Calculated properties

Task: estimate the r2SCAN result for tetragonal Y₂PdPt₄Al₃ in No. 115.
Answer: bare plasma frequency ω_pl 4.09 eV, Fermi-surface rms average of v_F 5.78 ×10⁵ m/s, ρλ 17.5 ×10⁻¹⁶ Ω m², lowest plasma frequency ω_p 3.08 eV, max. plasma freq. 4.51 eV and resistivity × MFP along the best axis 14.2 ×10⁻¹⁶ Ω m²

Q: What does r²SCAN+U give for the (010) face of orthorhombic CaFeGaO₄ in No. 63 (top layer half a plane of O, then FeGa, from the bulk band edges)?
A: The conduction band minimum below the vacuum level is 5.0 eV.

Q: What does HSE06 with spin–orbit coupling give for HgZn2Se3 in Cc?
A: The σ/τ at zero doping and T = 900 K is 0.0013 ×10¹⁸ per Ω m s.

Q: What does r²SCAN+rVV10 give for hexagonal RuSn₆Bi₂ in No. 189?
A: The absorption cross section per unit volume of a small sphere in water from 400 to 700 nm is 9.5 μm²/μm³ and the absorption cross section per unit volume of a small sphere in water from 700 to 1350 nm is 3.1 μm²/μm³.

Q: What does HISS give for orthorhombic Cu₂ZnGeS₂Te₂ in No. 42 (under an applied pressure of 4 GPa)?
A: The calculated direct band gap is 0.917 eV.

Task: estimate the r2SCAN result for hexagonal Hf₂AsP in No. 194.
Answer: imaginary dielectric function ε_2 (interband only) at 0.5 eV 50, imaginary dielectric function ε_2 (interband only) at 0.75 eV 40, imaginary dielectric function ε_2 (interband only) at 1 eV 34, imaginary dielectric function ε_2 (interband only) at 1.25 eV 29, imaginary dielectric function ε_2 (interband only) at 1.5 eV 25 and imaginary dielectric function ε_2 (interband only) at 2 eV 15

Task: estimate the r2SCAN result for orthorhombic Y₆Ni₂Te in No. 71.
Answer: width of the hyperbolic region 0.00 eV and average interband contribution to Im(ε) in the 800–2500 nm range 37

Task: estimate the HSE12s result for tetragonal Ti₂Ni in No. 140.
Answer: lowest optical phonon frequency at Γ (imaginary shown as negative) 125.7 cm-1

Q: What does PET-MAD-S 1.6+D3(BJ) (machine-learned potential) give for trigonal InGeS₃ in No. 162?
A: The lowest optical phonon frequency at Γ (imaginary shown as negative) is 41.76 cm-1, the directionally averaged lattice thermal conductivity κ_L at room temperature is 4.272 W/mK, the lattice thermal conductivity perpendicular to the c axis at room temperature is 4.091 W/mK, the lattice contribution to the c-axis thermal conductivity at room temperature is 4.633 W/mK and the orientation-averaged phonon thermal conductivity at room temperature for isotopically pure material is 4.311 W/mK.

Task: estimate the r2SCAN result for La6N2Se3S in C2/m.
Answer: absorption cross section per unit volume of a small sphere in water from 400 to 700 nm 13 μm²/μm³ and absorption cross section per unit volume of a small sphere in water from 700 to 1350 nm 22 μm²/μm³

Task: estimate the r2SCAN result for orthorhombic VPd₂Au in No. 47.
Answer: magnetic moment 0.0 μB per atom

Task: estimate the r2SCAN result for SrLa2O4 in Pnma.
Answer: C44 51.2 GPa, C55 43.9 GPa and C66 41.7 GPa

Task: estimate the r²SCAN+rVV10 result for rhombohedral niobium disulfide in No. 166.
Answer: imaginary dielectric function ε_2 (interband only) at 3 eV 2.4 and imaginary dielectric function ε_2 (interband only) at 5 eV 10

Q: What does r²SCAN+rVV10 give for the (0001) face of rhombohedral InGeSe in No. 166 (top layer Se, then In, from the bulk band edges)?
A: The E_vac − E_VBM is 5.2 eV.

Q: What does r2SCAN give for CaAu in Cmcm (remark: without LO-TO splitting)?
A: The highest optical phonon frequency at Γ is 192 cm-1.

Q: What does r2SCAN give for monoclinic BaSrMgSi₂O₇ in No. 4?
A: The maximum e_33 over all directions is 0.18 C/m², the effective d_33 along the optimum direction is 1.4 pC/N, the max. shear d coefficient is 3.1 pC/N, the magnitude of the hydrostatic piezoelectric coefficient d_h is 1.4 pC/N, the maximum longitudinal piezoelectric voltage coefficient is 19.5 mV m/N and the maximum thickness-mode electromechanical coupling coefficient k_t² is 0.3 %.

Q: What does r²SCAN with spin–orbit coupling give for 2H-silver gallium oxide (remark: The undoped crystal's own electrons and holes change the coefficient by 10 μV/K or more up to 10¹⁸ per cm³ at 900 K, and the second set's often at heavier doping and lower temperature too. Those values hang on the gap, and on giving electrons and holes the same relaxation time. r2SCAN usually makes a gap too narrow. HSE06 gives these bands a gap of 2.05 eV)?
A: The intrinsic thermopower at 900 K with a scattering rate proportional to the density of states is -592 μV/K.

Q: What does r²SCAN and r²SCAN+rVV10 give for monoclinic C₂H₆SeSCl₂ in No. 4?
A: The highest polar LO phonon frequency is 3165 cm-1.

Task: estimate the r2SCAN result for tetragonal SrAu₃Al₄ in No. 123 (remark: metallic, and in good metals electrons carry most of the heat).
Answer: K/μ 2.46, longitudinal speed of sound 4.14 km s⁻¹, v_t 2.13 km s⁻¹, Debye velocity 2.38 km s⁻¹, Debye temperature (Θ_D) 261 K and minimum phonon thermal conductivity 0.63 W/mK

Task: estimate the r2SCAN result for a neutral Mg vacancy (V_Mg) (site 1 of 5) in tetragonal Mg₁₄GaSn in No. 123 (32 atoms/cell).
Answer: density of states N(E) averaged over approximately E_F ± 0.4 eV 0.366 states/eV per atom

Q: What does r²SCAN with spin–orbit coupling give for CB electrons in tetragonal Zn₂SiTe₄ in No. 121?
A: The maximum power factor per unit relaxation time (PF/τ) at room temperature is 4.9 ×10¹⁰ W/(m K² s), the maximum power factor per unit relaxation time (PF/τ) at 600 K is 18 ×10¹⁰ W/(m K² s) and the maximum power factor per unit relaxation time (PF/τ) at 900 K is 32 ×10¹⁰ W/(m K² s).

Task: estimate the r2SCAN result for monoclinic Nb₅Rh in No. 12.
Answer: imaginary part of the interband dielectric function averaged over 800–2500 nm 84.2, average 700–1350 nm optical absorption per particle volume for a small spherical nanoparticle in water 2.4 μm² per μm³ and average 400–700 nm optical absorption per particle volume for a small spherical nanoparticle in water 11.8 μm² per μm³

Task: estimate the r2SCAN result for tetragonal LaZrSn in No. 139.
Answer: bulk modulus B_0 66 GPa

Q: What does r2SCAN give for the (0001) surface of Ti12Pt2Au4C9 in P-3m1?
A: The E_surf is 0.8 J m⁻².

Task: estimate the r2SCAN result for rhombohedral Hf₄Mo in No. 166.
Answer: lattice constant a 4.906 Å, c 14.81 Å, calculated density 13.07 g/cm³, average nearest-neighbour interatomic distance 2.764 Å and d_min(Mo–any atom) 2.621 Å

Task: estimate the r2SCAN result for ZrNiCuAl in F-43m.
Answer: absorption cross section per unit volume of a small sphere in water from 400 to 700 nm 13 μm²/μm³ and absorption cross section per unit volume of a small sphere in water from 700 to 1350 nm 5.9 μm²/μm³

Task: estimate the r2SCAN result for MnAu3Zn2 in P4/mmm.
Answer: imaginary dielectric function ε_2 (interband only) at 3 eV 9.8 and imaginary dielectric function ε_2 (interband only) at 5 eV 4.7

Q: What does r2SCAN give for BaZnAs2O7 in P21/c?
A: The C44 is 33.1 GPa, the C55 is 37.8 GPa, the C66 is 41.3 GPa, the C15 is -9.9 GPa, the C25 is -10.4 GPa and the C35 is 5.5 GPa.

Task: estimate the r²SCAN+rVV10 result for tetragonal Ba₂Ag₄Bi₃Sb in No. 115.
Answer: electron occupation of the 6p subshell per bismuth atom 4.1, occupied Bi 6p band center relative to the Fermi level -2.43 eV, electron occupation of the 5s subshell per antimony atom 1.8, occupied Sb 5s band center relative to the Fermi level -9.20 eV, electron occupation of the 5p subshell per antimony atom 3.9 and occupied Sb 5p band center relative to the Fermi level -2.84 eV

Q: What does r²SCAN+rVV10 give for P63/mmc Ti2AlC(0001) on P63/m Nb3S4(10-10)?
A: The ideal work of separation (W_sep) is 3.17 J m⁻², the closest atomic contact across the interface is 2.28 Å and the ΔΦ (Ti₂AlC relative to Nb₃S₄) is -0.27 eV.

Task: estimate the r2SCAN result for tetragonal Mg₄RhCu in No. 123.
Answer: product of resistivity and electron mean free path along the least favourable axis 15.6 ×10⁻¹⁶ Ω m²

Task: estimate the r²SCAN+D3 result for HgTe in F-43m.
Answer: atomic volume 35 A^3/atom
As measured, it has a volume of 33.50 Å³/atom (diffraction).